{"formula": "antifluorite Be₂C", "xc": "r2SCAN+D3", "bulk modulus B [GPa]": 212}
{"formula": "YCuSe₂", "sg": "#12", "xc": "MACE-MPA-0 (machine-learned potential)", "bulk modulus B [GPa]": 49}
{"formula": "Mg₄As₂N", "sg": "#139", "xc": "DFT (r2SCAN)", "bulk modulus B [GPa]": 81}
{"formula": "Y₂Pd₅Si₂", "sg": "#123", "xc": "DFT (r2SCAN)", "bulk modulus B [GPa]": 140}
{"formula": "ScCo₂P₂", "sg": "#139", "xc": "DFT (r2SCAN)", "bulk modulus B [GPa]": 177}
{"formula": "Ca₂RhPdZn", "sg": "#44", "xc": "DFT (r2SCAN)", "bulk modulus B [GPa]": 75}
{"formula": "Zn2Hg2SSe3", "sg": "P3m1", "xc": "Stillinger-Weber (force field)", "bulk modulus B [GPa]": 64}
{"formula": "Y3Ga3Al2O12", "sg": "Ia-3d", "xc": "DFT (r2SCAN)", "bulk modulus B [GPa]": 180}
{"formula": "V₂Ir₉Zn", "sg": "#123", "xc": "DFT (r2SCAN)", "bulk modulus B [GPa]": 323}
{"formula": "W₂FePt", "sg": "#123", "xc": "DFT (r2SCAN)", "bulk modulus B [GPa]": 271}
{"formula": "ordered SnSi₀.₇₅Ge₀.₂₅Se₃", "sg": "#1", "xc": "rVV10", "bulk modulus B [GPa]": 24}
{"formula": "TiSnO₄", "sg": "#119", "xc": "DFT (r2SCAN)", "bulk modulus B [GPa]": 187}
{"formula": "Pr₂Co₂Al", "sg": "#15", "xc": "DFT (r2SCAN)", "bulk modulus B [GPa]": 66}
{"formula": "ScCuSi", "sg": "#62", "xc": "DFT (r2SCAN)", "bulk modulus B [GPa]": 121}
{"formula": "La₂FeCo", "sg": "#160", "xc": "r2SCAN+rVV10", "bulk modulus B [GPa]": 34}
{"formula": "Ba2PtAg", "sg": "Amm2", "xc": "DFT (r2SCAN)", "bulk modulus B [GPa]": 34}
{"formula": "Ba2SrMg2P4", "sg": "C2/m", "xc": "DFT-PBEsol", "bulk modulus B [GPa]": 48}
{"formula": "B1 SrO", "observed": "bulk modulus 91 GPa", "xc": "DFT (r2SCAN)", "bulk modulus B [GPa]": 94}
{"formula": "spinel CoFe₂O₄", "observed": "bulk modulus 185.7 GPa (single crystal, from measured single-crystal elastic constants)", "xc": "r2SCAN+U", "bulk modulus B [GPa]": 183}
{"formula": "RhPt₆Al", "sg": "#123", "xc": "DFT (r2SCAN)", "bulk modulus B [GPa]": 250}
{"formula": "K3SbSe3", "sg": "P213", "xc": "r2SCAN+rVV10", "bulk modulus B [GPa]": 17}
{"formula": "La₁₆ThScZn₁₈Si₁₈", "sg": "#174", "xc": "DFT (r2SCAN)", "bulk modulus B [GPa]": 81}
{"formula": "C₈H₇NdO₉", "sg": "#2", "xc": "r2SCAN+rVV10", "bulk modulus B [GPa]": 40}
{"formula": "C₃₀H₂₂Co₂N₄O₁₀", "sg": "#2", "xc": "r2SCAN+rVV10", "bulk modulus B [GPa]": 35}
{"formula": "Ag₃F", "sg": "#11", "xc": "DFT (r2SCAN)", "bulk modulus B [GPa]": 90}
{"formula": "Ti₂AlC MAX phase", "observed": "bulk modulus 144 GPa (polycrystal, ultrasonic speeds of sound)", "xc": "HSE06+D3", "bulk modulus B [GPa]": 168}
{"formula": "In₄Ga₃P₂As₅", "sg": "#160", "xc": "DFT-PBEsol", "bulk modulus B [GPa]": 62}
{"formula": "Ag₇Al₃", "sg": "#2", "xc": "EAM (force field)", "bulk modulus B [GPa]": 99}
{"formula": "LaYAl", "sg": "#187", "xc": "DFT (r2SCAN)", "bulk modulus B [GPa]": 47}
{"formula": "CrCu₃", "sg": "#139", "xc": "DFT (r2SCAN)", "bulk modulus B [GPa]": 139}
{"formula": "Cu₉GaAl₂", "sg": "#123", "xc": "DFT (r2SCAN)", "bulk modulus B [GPa]": 150}
{"formula": "MoGaGe", "sg": "P3212", "xc": "DFT (r2SCAN)", "bulk modulus B [GPa]": 175}